rhombohedral MgZnO₂ (R3̄m, rhombohedral), +1.6% uniaxial strain along [1-100]
functional: PBEsol
shear modulus (Hill average): 82.10 GPa
Young's modulus (Hill average): 211.5 GPa
energy relative to the unstrained cell: 1.551 meV/atom
uniaxial stress, positive in tension: 3.665 GPa
Poisson's ratio (Hill average): 0.288

monoclinic Na₄Ba₃SrH₁₂ (Pm, monoclinic)
functional: r²SCAN, of the electrons alone, at long wavelengths
refractive index: 1.894
birefringence: 0.025

cubic Cs₂CdFe(CN)₆ (Fm3̄m, cubic)
functional: r²SCAN+rVV10
density: 3.23 g/cm³
energy above competing phases: 32 meV/atom
cohesive energy: 5.38 eV/atom

CsAlO2 (Fd-3m), pH: 7
functional: a Pourbaix diagram (r²SCAN, with tabulated energies of ions and oxides)
driving force to decompose in water at pH 7 and 1.23 V: 0.37 eV per atom
share of its atoms other than O and H that dissolve or leave as gas at pH 7 and 1.23 V: 50 %

orthorhombic Ca₆Ni₂Sn (Immm, orthorhombic)
functional: r²SCAN
density: 3.14 g/cm³
cohesive energy: 3.03 eV/atom
states at Fermi level: 0.46 per eV per atom

hexagonal LiBaSb (P6̄m2, hexagonal)
functional: PBE
density: 4.57 g/cm³
energy above competing phases: 46 meV/atom
cohesive energy: 2.98 eV/atom

monoclinic Cs₃Ta₂Te₆ (Cm, monoclinic)
functional: r²SCAN
density: 5.26 g/cm³
cohesive energy: 3.70 eV/atom
states at Fermi level: 0.121 per eV per atom

cubic boron nitride, -2% biaxial strain in the (111) plane
functional: LDA
mean electron effective mass: 0.38 m_e

CsBiSb (C2/m)
functional: r²SCAN+rVV10
volume: 41.4 Å³/atom

indium phosphide, +1.5% uniaxial strain along [001]
functional: PBEsol
density: 4.758 g/cm³
mean distance to the nearest neighbour: 2.547 Å
shortest distance from In to its first shell of neighbours: 2.547 Å
longest distance from In to its first shell of neighbours: 2.547 Å
mean transverse strain: -0.531 %
observed: unstrained InP (F-43m): density 4.81 g/cm³

triclinic NaZn₂ReN₄ (P1̄, triclinic)
functional: HSE06
computed band gap: 3.07 eV

cubic ScNi₂Sn (Fm3̄m, cubic), on the lattice of ScPd2Sn
functional: LDA
density of states within about 0.2 eV of the Fermi level: 0.706 states/eV per atom
mean Fermi velocity: 3.743 10⁵ m/s
largest spin moment on one atom: 0.000 μB

CsCl-type RhY
functional: r²SCAN
electron-phonon coupling constant λ: 0.104
electrons' mean free path at 300 K: 25.68 nm

Si–S–Si dimer with H₂N– on the left Si atom and –Br on the right
functional: PBE
strain and crowding energy: 0.86 eV per dimer
ionisation energy: 5.35 eV

monoclinic indium(III) chloride (C2/m, monoclinic)
functional: r²SCAN+rVV10
formation energy: -1.46 eV/atom
observed: formation enthalpy -537 kJ/mol (298 K)

trigonal CaMg₂Sb₂ (P3̄m1, trigonal)
functional: PBEsol
formation energy: -0.72 eV/atom